Simulation summary

Within HSE06, SnGeVO₆ in No. 102 is found to have a calculated min. direct gap of 3.28 eV and a calculated band-gap energy (incl. SOC) of 3.13 eV. Na₂(OH)F in No. 11 was studied in r2SCAN+rVV10, where its calculated min. direct gap equals 4.39 eV. Al₂ZrO₅ in No. 2 was studied in HSE06, where its calculated min. direct gap equals 5.90 eV and its calculated band-gap energy (incl. SOC) equals 5.74 eV. Within GW (G₀W₀@r2SCAN), BiSeBr in Pnma is found to have a calculated min. direct gap of 2.60 eV, a quasiparticle renormalization factor Z at the VBM of 0.77, a renormalisation factor Z at the conduction-band minimum of 0.79, a calculated band-gap energy (incl. SOC) of 1.75 eV and a calculated min. direct gap (incl. SOC) of 1.79 eV. In the lab, it shows an optical gap of 1.54 eV (light polarised E perpendicular to c). In the lab, BiSeBr (Pnma) shows a smallest direct gap of 1.54 eV (film, room-temperature photoluminescence peak). LiSrYS₃ in No. 12 was studied in HSE06, where its calculated min. direct gap equals 2.79 eV. LaAuS₂ in No. 7 was studied in HSE06, where its calculated min. direct gap equals 2.80 eV, its calculated band-gap energy (incl. SOC) equals 2.46 eV and its calculated min. direct gap (incl. SOC) equals 2.64 eV. layered lithium cobalt oxide was studied in PBE, where its calculated min. direct gap equals 1.08 eV. hexagonal dysprosium hydroxide was studied in HSE06 (remark: 4f levels left out), where its calculated min. direct gap equals 5.50 eV. YTiO₃Br in No. 12 was studied in HSE06, where its calculated min. direct gap equals 4.35 eV, its calculated band-gap energy (incl. SOC) equals 4.20 eV and its calculated min. direct gap (incl. SOC) equals 4.20 eV. Within HSE06, BaSrSiSe4 in P21/m is found to have a calculated min. direct gap of 3.33 eV and a calculated band-gap energy (incl. SOC) of 3.12 eV. CsSbSe₂ in No. 14 was studied in HSE06, where its calculated min. direct gap equals 2.12 eV and its calculated band-gap energy (incl. SOC) equals 1.90 eV. Within r2SCANh, In2BP3O12 in P63/m is found to have a calculated min. direct gap of 5.89 eV, a mass per unit volume of 3.85 g cm⁻³ and an energy relative to the most stable decomposition products of 11 meV/atom. Experimentally, In2BP3O12 (hexagonal) has a density of 3.901 g/cm³ (calculated from X-ray cell). K₂OsBr₂Cl₄ in No. 12 was studied in HSE06, where its calculated min. direct gap equals 1.51 eV. Within LC-ωPBE, orthorhombic silicon diselenide (structure relaxed with r2SCAN+rVV10) is found to have a calculated min. direct gap of 7.90 eV. K2NbBr6 in I4/mmm was studied in r2SCAN+rVV10, where its calculated min. direct gap equals 0.17 eV. Within HSE06, ordered Na₀.₅Li₁.₅RuO₃ in No. 12 is found to have a calculated min. direct gap of 1.36 eV. Within HSE06, ZnGeTeO₆ in No. 163 is found to have a calculated min. direct gap of 4.09 eV, a calculated band-gap energy (incl. SOC) of 3.95 eV and a calculated min. direct gap (incl. SOC) of 4.10 eV. LiCuO in No. 139 was studied in r2SCAN, where its calculated min. direct gap equals 2.07 eV. Re₄Si₇ in No. 116 was studied in HSE06, where its calculated min. direct gap equals 1.12 eV. As measured, ReSi1.75 (alloy, triclinic, P1) has a smallest direct gap of 0.36 eV (298 K, optical measurements). W₂OF₈ in No. 13 was studied in HSE06, where its calculated min. direct gap equals 2.07 eV. Within r2SCAN+U, Ba₂Cu₃ScO₆ in No. 123 is found to have a calculated min. direct gap of 1.67 eV. Within GW (G₀W₀@r2SCAN), ordered ZnGe₀.₅Si₀.₅P₂ in No. 82 is found to have a calculated min. direct gap of 2.18 eV, a quasiparticle renormalization factor Z at the VBM of 0.77, a renormalisation factor Z at the conduction-band minimum of 0.79, a calculated band-gap energy (incl. SOC) of 2.05 eV and a calculated min. direct gap (incl. SOC) of 2.18 eV. Within HSE06, NaNpCl₅ in No. 15 is found to have a calculated min. direct gap of 3.24 eV. Within HSE06, MgHg₂S₃ in No. 44 is found to have a calculated min. direct gap of 1.54 eV.